First-principles data

formula; symmetry; functional; remark; result; expt.
Pb2ZnWO6; Fm-3m; AM05; -; "C11 214.5 GPa; C12 123.7 GPa; C44 -10.97 GPa"; -
Ti5Mo4Al; P4/mmm; MACE-MPA-0 (machine-learned potential); -; "C11 207.6 GPa; C12 99.10 GPa; C13 107.4 GPa; C33 157.9 GPa; C44 -0.39 GPa"; -
HfNb2Ru3; P4/mmm; DFT-PBEsol; doubtful: the cell is unstable against strain in DFT; "C11 235.3 GPa; C12 263.3 GPa; C13 210.1 GPa; C33 306.4 GPa; C44 74.79 GPa"; -
YZrInAl; P4mm; hybrid DFT (HSE06); doubtful: the cell is unstable against strain in DFT; "C11 57.22 GPa; C12 116.3 GPa; C13 62.28 GPa; C33 113.2 GPa; C44 53.08 GPa"; -
rock-salt CrN; Fm-3m; rVV10; in the listed cell's axes, as a mean over any domains of the calculated Pmmn structure; "C11 521 GPa; C12 106 GPa; C13 106 GPa; C33 521 GPa; C44 120 GPa; C66 120 GPa"; CrN (Fm-3m): C11 = 540 GPa (film, X-ray diffraction strain analysis of a polycrystalline coating)
SrMgO2; P4/nmm; AM05; doubtful: the cell is unstable against strain in DFT; "C11 -629.3 GPa; C12 908.1 GPa; C13 37.10 GPa; C33 193.9 GPa; C44 46.41 GPa"; -
W5B21; P63/m; RPBE; in the model cell's axes, which needn't be the real crystal's; "C11 594 GPa; C12 105 GPa; C13 138 GPa; C33 514 GPa; C44 250 GPa; C66 244 GPa"; -
SiB6; Pm-3m; revPBE+D3; "D3 may have made this false; from a calculation that gave no moduli"; "C11 444 GPa; C12 35.2 GPa; C13 35.2 GPa; C33 444 GPa; C44 -13.0 GPa; C66 -13.0 GPa"; -
FeAl; Pm-3m; RPBE; in the listed cell's axes, as a mean over any domains of the calculated P4/mmm structure; "C11 219 GPa; C12 90.8 GPa; C13 90.8 GPa; C33 219 GPa; C44 126 GPa; C66 126 GPa"; -
Nb2TiTaC4; P3m1; MACE-MPA-0 (machine-learned potential); doubtful: the cell is unstable against strain in DFT; "C11 283.7 GPa; C12 301.4 GPa; C13 103.1 GPa; C33 323.7 GPa; C44 78.52 GPa"; -
Pt4CuAl3; P4/mmm; MACE-MPA-0 (machine-learned potential); -; "C11 148.1 GPa; C12 207.2 GPa; C13 158.1 GPa; C33 325.7 GPa; C44 70.88 GPa"; -
Co5Ge; P-3m1; DFT-PBEsol; doubtful: the cell is unstable against strain in DFT; "C11 340.5 GPa; C12 215.9 GPa; C13 118.4 GPa; C33 393.7 GPa; C44 50.07 GPa"; -
FeOCl; Pmmn; revPBE; "it relaxed far from the starting structure; from a calculation that gave no moduli"; "C11 89.4 GPa; C12 37.9 GPa; C13 0.2 GPa; C33 0.7 GPa; C44 -0.2 GPa; C66 35.7 GPa"; -
CsPbIrH6; P3m1; PET-OMAD-S (machine-learned potential); -; "C11 40.70 GPa; C12 19.80 GPa; C13 2.92 GPa; C33 3.20 GPa; C44 -1.97 GPa"; -
Pb3HgSe2Te2; R3m; DFT-PBEsol; doubtful: the cell is unstable against strain in DFT; "C11 50.31 GPa; C12 60.50 GPa; C13 39.57 GPa; C33 64.76 GPa; C44 -19.83 GPa"; -
inverse spinel Fe2TiO4; Imma; BLYP; in the model cell's axes, which needn't be the real crystal's; "C11 199 GPa; C12 100 GPa; C13 117 GPa; C33 199 GPa; C44 47.2 GPa; C66 29.3 GPa"; -
LuYInGa; P4mm; DFT-PBEsol; -; "C11 92.01 GPa; C12 39.26 GPa; C13 71.02 GPa; C33 72.68 GPa; C44 48.74 GPa; unscreened plasma energy averaged over polarisation directions 4.300 eV"; -
Ba2Ni4Zn3Ga; P-4m2; SevenNet-0 (machine-learned potential); -; "C11 91.41 GPa; C12 37.10 GPa; C13 51.99 GPa; C33 79.15 GPa; C44 -95.25 GPa"; -